Compound  Space group  Method  Remark  Formation energy [eV/atom]  measured
Ag3Pd2Sr  P6/mmm  r2SCAN  -  -0.34  -
PbBrF (lead bromofluoride)  P4/nmm  HSE06+D3  -  -1.74  -
In3Tl  P4/mmm  r2SCAN  -  0.01  -
NNi6Pd2  Fm-3m  HSE06  doubtful: it includes the strain energy of another functional's geometry  0.13  -
AlPd3Ti  Cmcm  r2SCAN  -  -0.76  -
HgTa5  C2/m  r2SCAN  -  0.07  -
ordered Na0.5Li0.5BeSb  P-3m1  MACE-MPA-0 (machine-learned potential)  -  -0.19  -
Mo3Ti  Immm  BEEF-vdW  doubtful: it includes the strain energy of another functional's geometry  -0.12  -
Ba3Sr2  R-3m  r2SCAN  -  0.00  -
GeIr  Pnma  r2SCAN+rVV10  -  -0.33  formation enthalpy = -66.2 kJ/mol (by direct synthesis calorimetry)
LuOs4Si4Y  Cmmm  PBEsol  -  -0.72  -
Al3BP4  Cm  r2SCAN  -  -0.52  -
CuI2K  I-42d  PBEsol  doubtful: it relaxed to a cell whose proportions differ from the given one's by over 8%  -0.90  -
AgCuHfSn4Zr  Pmm2  vdW-DF3-opt2  doubtful: it includes the strain energy of another functional's geometry  -0.26  -
Ca2CoCuN2  Pmmm  r2SCAN  -  -0.68  -
HfTiIr6  P4/mmm  r2SCAN  -  -0.81  -
LaCuAuGa2  Imm2  r2SCAN  -  -0.57  -
BaCuO2 (barium cuprate)  C2/m  r2SCAN+U  -  -1.70  -
orthorhombic SiSe2  Ibam  r2SCAN+D4  -  -0.50  formation enthalpy = -180 kJ/mol (298 K, thermochemical tables)
Cl5Fr2Sb  I4mm  r2SCAN+rVV10  -  -1.75  -
ordered Sr1.5Ca0.5Cu  C2/m  r2SCAN  -  -0.04  -
DyRbTe3Zn  Cmcm  r2SCAN+rVV10  -  -1.28  -
Ge2MoTcTh  I-4m2  PBEsol  -  -0.37  -
P12Zr  Fm-3m  LDA  -  0.67  -
Heusler Co2MnSi  Fm-3m  optB88-vdW  -  -0.38  formation enthalpy = -169 kJ/mol (at 298 K, by direct synthesis calorimetry)
AsNi2Zn  P21/c  r2SCAN  -  -0.20  -
Al15CuMg8O32  R-3m  PBE0  -  -2.99  -
C4NbTiW2  Pmm2  PBEsol  -  -0.38  -
AgF12K4Zn3  Im-3m  r2SCAN  -  -2.62  -
Ru4Ti  I4/m  r2SCAN  -  -0.13  -
MoNbTa  I4/mmm  r2SCAN  -  -0.07  -
CuInSeSnTe3  P1  PBEsol  -  -0.21  -